First-principles data

We ran r2SCAN on PdScO2 (space group R-3m) and found that its incompressibility is 156 GPa.

We ran PBEsol on hcp Ru (space group P6$_3$/mmc) (-2% strain applied along the [1$\bar{1}$00] axis) (remark: doubtful: the k-mesh, or the interpolation on it, may be too coarse) and found that its min. optical phonon freq. at Γ (imag. as negative) is 197.0 1/cm.

We ran HSE06 on diffusion of the Si$_{Hf}$-v$_{Hf}$ complex in monoclinic HfO$_2$ (space group P2$_1$/c) (-4 charge state) and found that its migration energy along [1 $\bar{1}$ $\bar{1}$] is 5.01 eV and its energy at the top of the highest solute-atom jump is 4.18 eV.

We ran r2SCAN+rVV10 on Na$_2$TeCl$_6$ (space group R$\bar{3}$) and found that its calculated E$_g$^dir is 3.32 eV and its calculated fundamental gap including spin–orbit effects is 2.97 eV.

When BaNi$_2$Cu (space group R$\bar{3}$m) is calculated with r2SCAN, the small-sphere absorption in water over the 400–700 nm range is 21 μm²/μm³ and the small-sphere absorption in water over the 700–1350 nm range is 5.5 μm²/μm³.

When MgV$_5$O$_{10}$ (space group P1) is calculated with HSE06, the electronic dielectric constant is 5.52, the refractive index is 2.35, the n$_{max}$ − n$_{min}$ is 0.412, the sub-gap reflectivity R is 0.162 and the electronic polarisability is 25.1 Å³ per formula unit.

When Mg$_2$Pd$_2$Zn$_3$ (space group C2/m) is calculated with r2SCAN (remark: metallic, and in good metals electrons carry most of the heat), the bulk/shear modulus ratio is 2.88, the longitudinal sound velocity v$_L$ is 4.54 km s⁻¹, the shear sound velocity is 2.21 km s⁻¹, the Debye sound velocity v$_D$ is 2.48 km s⁻¹, the Debye temperature θ$_D$ is 299 K and the κ$_{min}$ is 0.81 W/(m·K).

We ran r2SCAN+rVV10 on KAuNpS$_3$ (space group Cmcm) and found that its net magnetization is 0.00 Bohr magnetons per atom.

When LiTb$_2$Bi$_4$ (space group P$\bar{4}$m2) is calculated with Meep, on r2SCAN, the 193 nm extinction ratio as a wire-grid polarizer is 11.9 dB and the pass-axis transmittance of the wire grid at 193 nm is 27 %.

We ran r2SCAN on AgScSe$_2$ (space group P2$_1$2$_1$2$_1$) and found that its wavenumber ν̃ of the most intense IR line is 179 1/cm, its absolute infrared intensity of the most intense band is 455 km/mol, its IR intensity summed over all modes is 1862 km/mol and its largest ω$_{LO}$ among the polar modes is 277 1/cm.

We ran TM on a neutral v$_{Hf}$ center in ordered YHf$_{0.5}$Zr$_{0.5}$N$_2$ (space group P2/m) (64-atom host supercell) (remark: doubtful) and found that its DOS within ~0.4 eV of E$_F$ is 0.165 states/eV per atom.

When SrF$_4$ (space group C2/m) is calculated with r2SCAN, the electron effective mass is 7.60 m_e.

We ran r2SCAN on ZrTiFe (space group Imma) and found that its interband contribution to ε$_2$ at 0.5 eV is 63, its interband contribution to ε$_2$ at 0.75 eV is 60, its interband contribution to ε$_2$ at 1 eV is 46, its interband contribution to ε$_2$ at 1.25 eV is 35, its interband contribution to ε$_2$ at 1.5 eV is 32 and its interband contribution to ε$_2$ at 2 eV is 27.

When a (110) slab of YRh$_3$Si$_2$ (space group Imma) (outermost layer half a layer of Rh, subsurface Si) is calculated with r2SCAN, the WF is 4.44 eV.

We ran r2SCAN on Sr$_2$TiIrO$_6$ (space group Fm$\bar{3}$m) and found that its L* (CIELAB colour) is 58, its a* coordinate in CIELAB color space is -10, its colour coordinate b* is -1 and its CIELAB chroma is 10.

We ran HSE06 on Cr2(PO4)(P2O7) (space group C2/c) and found that its calculated band-gap energy is 0.45 eV.

When the (110) surface of Co2AlSi (space group Fm-3m) (7.9 Å film) is calculated with PBEsol, the net magnetization is 0.00 Bohr magnetons per atom.

We ran r2SCAN on ordered Hf$_{0.5}$Zr$_{1.5}$Ag (space group P4mm) and found that its volume is 21.1 Å3/atom.

We ran r2SCAN+rVV10 on C7H7ClCoN2O4 (space group C2/c) and found that its elastic stiffness C11 is 44.1 GPa, its elastic stiffness C12 is 16.1 GPa, its elastic stiffness C13 is 12.5 GPa, its elastic stiffness C22 is 36.5 GPa, its elastic stiffness C23 is 27.7 GPa and its elastic stiffness C33 is 93.6 GPa.

When HfSi$_3$O$_8$ (space group C2/m) is calculated with PBEsol, the calculated smallest direct gap is 3.388 eV.

We ran r2SCAN on a neutral v$_{O}$ center in KSr$_3$Ir$_2$Ta$_2$O$_{12}$ (space group Pn$\bar{3}$) and found that its total magnetic moment difference (cell with one vacancy minus perfect cell) is -0.09 μB.

We ran PBEsol on Ca$_2$Pd$_2$Si (space group Immm) (same cell size and shape as La$_2$Pd$_2$Si) (remark: doubtful) and found that its DOS within ~0.2 eV of E$_F$ is 0.524 states/eV per atom.

When UOBr3 (space group P42/mnm) is calculated with r2SCAN+rVV10 (remark: without LO-TO splitting), the highest phonon wavenumber at q = 0 (without LO–TO splitting) is 419 1/cm.

We ran r2SCAN+rVV10 on K$_3$TaPo$_3$Se (space group R3m) and found that its EFG V$_{zz}$ (K) is -1.80 ×10²¹ V/m², its potassium electric field gradient (EFG) asymmetry parameter is 0.32, its absolute value of eQV_zz/h at the potassium nucleus is 2.63 MHz, its highest nuclear quadrupole resonance frequency of potassium is 1.34 MHz, its EFG V$_{zz}$ (Ta) is -4.01 ×10²¹ V/m² and its tantalum electric field gradient (EFG) asymmetry parameter is 0.00.

We ran r2SCAN on BaBi$_2$Nb$_2$O$_9$ (space group Cmc2$_1$) (at a temperature of 300 K) and found that its C$_V$ per unit volume is 2.32 MJ/(m³ K) and its size of cubic forces relative to harmonic forces in per cent for classical thermal motion is 15.

We ran r2SCAN on Na$_4$Sr(CN$_2$)$_3$ (space group Im$\bar{3}$m) and found that its theoretical density is 2.45 g/cm3, its energy above the convex hull of competing phases is 24 meV atom⁻¹ and its cohesive energy is 4.79 eV atom⁻¹.

We ran r2SCAN+rVV10 on ordered SnPbSTe$_{0.5}$Se$_{0.5}$ (space group Pm) (+1.2% strain applied along the [100] axis) and found that its energy difference ΔE with respect to the unstrained lattice is 0.299 meV atom⁻¹ and its axial stress under uniaxial loading (tensile positive) is 0.275 GPa.

We ran r2SCAN on Sc$_6$NpO$_{12}$ (space group R$\bar{3}$) and found that its electron effective mass for density of states calculations is 24 m_e, its effective density of states in the conduction band at 300 K is 2.9e+21 per cm³, its energy distance to the next-lowest conduction band with the same spin orientation is 0.00 eV, its separation between the spin-up and spin-down conduction band minima is 0.08 eV, its m$_{dh}$* is 21 m_e and its VB effective density of states at 300 K is 2.5e+21 per cm³.

We ran r2SCAN+rVV10 on the 193Ir Mössbauer parameters of Ba$_2$IrSnN (space group P4/mmm) and found that its Ir Mössbauer shift δ (w.r.t. Ir metal) is 1.81 mm/s.

We ran r2SCAN on a (201) slab of LiTaNb$_2$N$_4$ (space group Pmma) and found that its surface energy σ is 2.11 J/m^2.

We ran r2SCAN on α-Zn$_2$V$_2$O$_7$ (space group C2/c) and found that its volume is 13.2 Å3/atom. Measurements on Zn2V2O7 (C2/m) find a volume of 12.71 Å³/atom (diffraction).

When Cs2CeTe3O12 (space group R-3m) is calculated with r2SCAN shifted to the HSE06 gap, the photon energy hν at the 1 per micron onset of direct absorption is 3.69 eV, the calculated blueshift of the absorption onset from the bandgap is 0.32 eV, the photon energy hν at the 10 per micron onset of direct absorption is 4.29 eV, the linear absorption coefficient (direct transitions, 589 nm) is 0.00 per μm and the ideal solar cell efficiency for a 0.5 μm thick absorber with direct absorption only is 0.8 %.